formula & symmetry & case & method & remark & result & experiment \\
\hline
monoclinic Co1 In1 La6 & C2/m & - & r²SCAN & - & average Bader volume per La atom 33.0 Å3; average Bader volume per Co atom 22.7 Å3; average Bader volume per In atom 43.5 Å3 & - \\
rhombohedral Ba1 C2 Mg1 O6 & R-3c & aluminum-on-magnesium substitution & r²SCAN with HSE06 band edges & further charges may be stable & (+/0) CTL above the VBM 5.08 eV; (+/0) CTL below the CBM 1.20 eV & - \\
Cu2C3S3 & P-1 & - & r²SCAN & - & rms displacement of S along the a axis at 298 K 0.145 angstrom; b-axis RMS displacement of S at 298 K 0.104 angstrom; rms thermal displacement of S atoms parallel to c at 298 K 0.095 angstrom & - \\
MnCo3Al2Ga2 & P4mm & 2 + 2 superlattice & MS2 & - & magnetization M 0.37 μ_B/atom & - \\
SrGe2VO6 & C2/c & start: HSE06 & G0W0@HSE06 & - & HSE06+G0W0 band gap 2.59 eV; smallest same-spin direct gap from G0W0 on top of HSE06 2.61 eV; spin splitting of the conduction band edge (HSE06+G0W0) 0.00 eV; exchange splitting of the valence band maximum from G0W0 on top of HSE06 0.00 eV & - \\
orthorhombic O3 Sr1 Zr1 & Pnma & zirconium self-interstitial & HSE & further charges may be stable & (4+/2+) CTL above the VBM 4.20 eV; (4+/2+) CTL below the CBM 1.11 eV; (2+/+) CTL above the VBM 4.53 eV; (2+/+) CTL below the CBM 0.79 eV; (+/0) CTL above the VBM 5.29 eV; (+/0) CTL below the CBM 0.02 eV & - \\
trigonal As1 Ca1 Ir1 O6 & P-31c & - & r²SCAN shifted to the HSE06 gap & - & calculated onset energy in excess of the band gap E$_g$ 0.18 eV; direct absorption onset at α = 10 μm⁻¹ 1.43 eV; η$_{max}$ of an ideal 0.5 μm thick solar cell (direct transitions only) 26.1 % & - \\
monoclinic Ge3 S4 Sr1 & Pm & electrons & r²SCAN with spin–orbit coupling & The undoped crystal's own electrons and holes change the coefficient by 10 μV/K or more up to 10¹⁸ per cm³ at 900 K, and the second set's often at heavier doping and lower temperature too. Those values hang on the gap, and on giving electrons and holes the same relaxation time. r2SCAN usually makes a gap too narrow. HSE06 gives these bands a gap of 1.19 eV & 900 K Seebeck coefficient when doped to 1e+18 carriers per cubic centimeter -486 μV K⁻¹; 900 K Seebeck coefficient when doped to 1e+19 carriers per cubic centimeter -334 μV K⁻¹; 900 K Seebeck coefficient when doped to 1e+20 carriers per cubic centimeter -144 μV K⁻¹ & - \\
trigonal Ag1 Al3 Zn6 & P-3m1 & - & r²SCAN & - & mean Bader effective charge Q$_B$ of Ag -0.18 e; mean Bader effective charge Q$_B$ of Zn -0.24 e; mean Bader effective charge Q$_B$ of Al 0.54 e & - \\
trigonal Br1 Ga2 I1 La2 & P3m1 & - & HSE & - & calculated bandgap energy 0.00 eV & - \\
tetragonal Nb1 Ni4 P4 Zr4 & I4/m & - & r²SCAN & - & V$_{zz}$ at the P nucleus 1.81 ×10²¹ V/m²; P quadrupolar asymmetry parameter η$_Q$ 0.60 & - \\
tetragonal Ba1 La2 O2 & I4/mmm & - & SevenNet-0 (machine-learned potential) & - & formation energy per atom -2.33 eV per atom & - \\
orthorhombic Cs1 Mn1 Pu1 S3 & Cmcm & - & HSE & - & calculated bandgap energy 1.71 eV & - \\
orthorhombic Co2 Te2 Y5 & Cmcm & - & r²SCAN+rVV10 & - & d ln M/d ln V 0.82; hydrostatic bulk modulus 65.9 GPa & - \\
orthorhombic K1 Ni1 Pu2 S4 & Cmcm & - & r²SCAN & - & plasma frequency ω$_p$ 1.14 eV; rms electron group velocity at E$_F$ 1.88 ×10⁵ m/s; product of resistivity and mean free path 73.4 ×10⁻¹⁶ Ω m²; min. plasma freq. 0.65 eV; maximum Drude plasma frequency 1.48 eV; resistivity–mean free path product along the best axis 44.3 ×10⁻¹⁶ Ω m² & - \\
cubic CdSe & F-43m & - & OFR2 & - & mean atomic volume 28.2 A^3/atom & CdSe (P63mc): volume = 28.05 Å³/atom (diffraction) \\
trigonal Gd1 O8 Rb3 V2 & P-3m1 & - & r²SCAN & - & calculated bandgap energy 3.78 eV & - \\
triclinic Al1 B2 Ga1 In2 P6 & P1 & - & GGA-PBEsol & - & m$_e$* 0.34 m₀ & - \\
rhombohedral In2 Re7 Y3 & R-3m & - & Meep, on r²SCAN & - & wire grid polarizer contrast ratio at 365 nm 29.2 dB; transmittance of the wire-grid polariser at a wavelength of 365 nm 66 % & - \\
tetragonal Li1 N1 Sr1 & P4$_2$/mmc & - & PBEsol+D3(BJ) & - & mean atomic volume 17.0 A^3/atom & - \\
orthorhombic Se5 Sn1 Sr2 Zn1 & Cmc2$_1$ & - & r²SCAN+rVV10 shifted to the HSE06 gap & - & calculated onset energy in excess of the band gap E$_g$ 0.06 eV; direct absorption onset at α = 10 μm⁻¹ 2.13 eV; absorption coefficient at 589 nm from direct transitions 9.5 per μm; η$_{max}$ of an ideal 0.5 μm thick solar cell (direct transitions only) 18.3 % & - \\
monoclinic As1 Cu1 Na2 S4 & C2 & - & r²SCAN & - & modulus of rigidity (G) 10.8 GPa; elastic modulus 29.1 GPa & - \\
rhombohedral Cs1 F6 Rb2 U1 & R3 & - & r²SCAN+U & - & energy above the convex hull 45 meV/atom; ρ$_{calc}$ 4.48 g/cm³ & - \\
V(OH)Cl & R3m & - & r²SCAN+U+rVV10 & - & magnetization M 0.00 μ_B/atom & - \\